DFT results

Formula  Symmetry  Case  Functional  Mean atomic volume [Å3/atom]  experiment
RbAgHCl₃  C2/m  -  r²SCAN+rVV10  25.5  -
Ba3SrCu2Se4  P3  -  r2SCAN meta-GGA  30.4  -
Ta₄NbMo₇  I4/mmm  -  r2SCAN meta-GGA  16.5  -
struvite (NH₄MgPO₄·6H₂O)  -  -  r²SCAN+rVV10  8.0  volume 8.26 Å³/atom (diffraction)
magnesite (MgCO3)  R-3c  at 10 GPa  DFT (PBEsol)  8.6  MgCO3 (R-3c) at ambient pressure: volume 9.29 Å³/atom (diffraction)
Nb₂Ge  P4/nmm  -  r2SCAN meta-GGA  17.2  -
V(OH)F  R3m  -  r²SCAN+rVV10  10.5  -
GaB₃Sb₃As  Pmm2  -  PET-MAD-S 1.6 (machine-learned potential)  19.1  -
L12 MnNi₃  -  -  PET-OMat-S (machine-learned potential)  11.2  volume 11.60 Å³/atom (diffraction)
Ca₂Ni₂GeSi  P4mm  -  r2SCAN meta-GGA  18.7  -
C15 HfV₂  -  -  HSEsol  16.8  volume 16.87 Å³/atom (diffraction)
GaAl₄P₂As₃  I4̄m2  -  SCAN+rVV10  21.7  -
Ag₂CdSnTe₄  I4̄2m  -  PET-OMat-S (machine-learned potential)  34.9  -
Ag₂ZnFeO₄  P2/m  -  r²SCAN+U  12.3  -
Sn₂O  P4₂/mnm  -  r2SCAN meta-GGA  21.7  -
CaIr₁₂B₆  R3̄m  -  r2SCAN meta-GGA  12.9  -
ordered V₂Te₀.₇₅Se₀.₂₅  I4mm  -  r²SCAN+D3(BJ)  17.5  -
RbAgBrCl₂  P4/mmm  -  r²SCAN+rVV10  27.2  -
NiAs-type PtSn  P6₃/mmc  -  revPBE  21.2  volume 19.91 Å³/atom (diffraction)
Ba₂Al₄Si₃Ge  P4̄m2  -  HISS+SOC  21.9  -
HfAu₂In  Fm3̄m  -  DFT (PBEsol)  18.7  volume 17.28 Å³/atom (diffraction)
AgCu7  R-3m  -  DFT (PBEsol)  12.1  -
ZnO  P6₃mc  -  r2SCAN meta-GGA  11.8  -
Nb₄Mn₄Ru₄Al₃Ga  P4̄3m  -  PET-OMat-S (machine-learned potential)  14.3  -
CuNO₃  R3̄c  -  HSE06 hybrid DFT  10.8  -
BaLa₃As₃S  Cmcm  -  r2SCAN meta-GGA  30.5  -
TiIrCu4  F-43m  +2.4% biaxial strain in the (001) plane  r²SCAN+rVV10+SOC  12.6  -
RhAuZn4  Immm  -  r2SCAN meta-GGA  14.2  -
Ni₆Cu₃Zn  Cm  -  r2SCAN meta-GGA  11.1  -
Li2Ca2BrCl5  P1  -  r²SCAN+rVV10  23.6  -
Pt₃Zn₅Sn₂  P6₃/mmc  -  r2SCAN meta-GGA  17.9  -
ZnTeO4  Pbcn  -  r2SCAN meta-GGA  11.2  -